First-principles data

With PBEsol, we obtain for monoclinic Ag4Ni (space group C2/m, No. 12) a lattice constant a of 4.857 Å, a lattice constant b of 2.801 Å, a lattice constant c of 11.45 Å, a density of 10.56 g/cm³, a mean distance to the nearest neighbour of 2.705 Å and a mean distance from Ag to its 12 nearest neighbours of 2.812 Å. Calculations on rhombohedral ordered MgS0.5Se0.5 (space group R-3m, No. 166) ((0001) biaxial strain, ε = -3%) with r2SCAN yield a lattice constant a of 3.655 Å, a lattice constant c of 18.75 Å, a density of 3.666 g/cm³, a mean distance to the nearest neighbour of 2.608 Å, a shortest distance from S to its first shell of neighbours of 2.590 Å and a longest distance from S to its first shell of neighbours of 2.590 Å. Calculations on orthorhombic SrSb2Se4 (space group Fdd2, No. 43) with r2SCAN yield a lattice constant a of 12.97 Å, a lattice constant b of 13.77 Å and a lattice constant c of 9.185 Å. Calculations on trigonal Hf2ZrSn2Se10 (space group P-3m1, No. 164) with r2SCAN+D3(BJ) yield a lattice constant a of 3.786 Å and a lattice constant c of 31.09 Å. Calculations on substitutional Re on the Cd site in stannite-type Cu2CdGeTe4 (1/4 substitution) with r2SCAN yield a lattice constant a of 6.156 Å, a lattice constant c of 12.02 Å, a mean distance from the doped site to its 4 nearest neighbours of 2.550 Å and a change in volume per atom of -0.667 %. With PBEsol, we obtain for Cs2AgCl (space group Cmcm) a lattice constant a of 4.987 Å, a lattice constant b of 27.84 Å, a lattice constant c of 4.878 Å, a density of 4.013 g/cm³ and a mean distance to the nearest neighbour of 3.246 Å. With revTPSS, we obtain for rhombohedral perovskite cesium germanium chloride a lattice constant a of 7.781 Å and a lattice constant c of 9.500 Å. With HSE06, we obtain for orthorhombic NaBiHf2O6 (space group Imm2, No. 44) (+2% [001] uniaxial strain) a lattice constant a of 5.732 Å, a lattice constant b of 7.932 Å, a lattice constant c of 5.877 Å, a density of 8.514 g/cm³, a mean distance to the nearest neighbour of 2.115 Å and a shortest distance from Bi to its first shell of neighbours of 2.279 Å. Calculations on Al2Ga2N2PAs (space group Cm) with r2SCAN yield a lattice constant a of 9.958 Å, a lattice constant b of 7.087 Å, a lattice constant c of 7.064 Å, a density of 4.361 g/cm³, a mean distance to the nearest neighbour of 2.075 Å and a β of the conventional cell of 90.05 °. With r2SCAN+D3(BJ), we obtain for triclinic C12H12N2Te2 (space group P-1, No. 2) (-1.5% [001] uniaxial strain) a lattice constant a of 6.695 Å, a lattice constant b of 7.487 Å, a lattice constant c of 7.575 Å, a density of 2.321 g/cm³, a mean distance to the nearest neighbour of 1.218 Å and a shortest distance from N to its first shell of neighbours of 1.334 Å. With r2SCAN+D4, we obtain for orthorhombic potassium ferrite (space group Pbca, No. 61) a lattice constant a of 5.541 Å, a lattice constant b of 11.132 Å and a lattice constant c of 15.877 Å. In the lab, KFeO2 (Pbca) shows a = 5.577, b = 11.227, c = 15.89 Å (diffraction, on the paper's own axes). Calculations on monoclinic Pt3Pd4Sn (space group C2/m, No. 12) with r2SCAN yield a lattice constant a of 8.806 Å, a lattice constant b of 3.988 Å, a lattice constant c of 7.945 Å, a density of 15.07 g/cm³, a mean distance to the nearest neighbour of 2.777 Å and a β of the conventional cell of 116.8 °. Calculations on NaCl-type potassium bromide with PBE yield a lattice constant a of 6.705 Å. In the lab, it shows a = 6.59 Å (298 K). Calculations on Cs3Sb2Br9 (space group P-3m1) with vdW-DF3-opt2 yield a lattice constant a of 7.806 Å and a lattice constant c of 9.661 Å. In the lab, it shows a = 7.902, c = 9.712 Å (layered vacancy-ordered perovskite, 300 K, powder XRD). With r2SCAN, we obtain for tetragonal CrCo (space group P4/mmm, No. 123) a lattice constant a of 2.448 Å, a lattice constant c of 3.506 Å, a density of 8.769 g/cm³, a mean distance to the nearest neighbour of 2.448 Å and a shortest distance from Co to another atom of 2.448 Å. With r2SCAN, we obtain for orthorhombic MgZrPd2 (space group Cmmm, No. 65) ((100) biaxial strain, ε = +3%) a lattice constant a of 6.456 Å, a lattice constant b of 14.07 Å, a lattice constant c of 3.117 Å, a density of 7.704 g/cm³, a mean distance to the nearest neighbour of 2.845 Å and a shortest distance from Zr to its first shell of neighbours of 2.847 Å.